W2TiHf2N5 (Imm2)
functional: PBEsol+DMFT
electronic heat capacity coefficient γ: 8.85 mJ/(mol K²)

D019 Ti3Sn (#194)
functional: PBEsol+DMFT
electronic heat capacity coefficient γ: 14.956 mJ/(mol K²)

titanium germanide (Ti2Ge) (#140)
functional: PBEsol+DMFT
electronic heat capacity coefficient γ: 4.548 mJ/(mol K²)

CoCu intermetallic (#166)
functional: PBEsol+DMFT
electronic heat capacity coefficient γ: 18.454 mJ/(mol K²)

NiSe2 (Pa-3)
functional: PBEsol+DMFT
electronic heat capacity coefficient γ: 7.218 mJ/(mol K²)
measured: Sommerfeld coefficient 8.49 mJ/(mol K²) (by heat capacity)

VNbCSn (P-3m1)
functional: PBEsol+DMFT
electronic heat capacity coefficient γ: 6.096 mJ/(mol K²)

WMo2 intermetallic (#63)
functional: PBEsol+DMFT
electronic heat capacity coefficient γ: 4.323 mJ/(mol K²)

FeZn2Al3Ga3 intermetallic (#189)
functional: PBEsol+DMFT
electronic heat capacity coefficient γ: 8.766 mJ/(mol K²)

Ti2Si (I4/mcm), on the lattice of Ti2Ge
functional: PBEsol+DMFT
electronic heat capacity coefficient γ: 5.169 mJ/(mol K²)

CoMn intermetallic (#156), -2.4% biaxial strain in the (10-10) plane
functional: PBEsol+DMFT
electronic heat capacity coefficient γ: 12.740 mJ/(mol K²)

terbium iron boride (TbFe2B2) (#139)
functional: PBEsol+DMFT
electronic heat capacity coefficient γ: 23.235 mJ/(mol K²)

iron zinc silicide (Fe2ZnSi) (#123)
functional: PBEsol+DMFT
electronic heat capacity coefficient γ: 27.356 mJ/(mol K²)

Pt2NiCuAl4 intermetallic (#99)
functional: PBEsol+DMFT
electronic heat capacity coefficient γ: 5.536 mJ/(mol K²)

IrCo4 intermetallic (#87)
functional: PBEsol+DMFT
electronic heat capacity coefficient γ: 42.225 mJ/(mol K²)

3R-NbSe2 (#160)
functional: PBEsol+DMFT
electronic heat capacity coefficient γ: 7.887 mJ/(mol K²)
measured: NbSe2 (P63/mmc): Sommerfeld coefficient 19.08 mJ/(mol K²) (from 0.6 to 10 K, by relaxation calorimetry, on a single crystal)

PtCo3Pd intermetallic (#44), on the lattice of FeCo3Pd
functional: PBEsol+DMFT
electronic heat capacity coefficient γ: 72.55 mJ/(mol K²)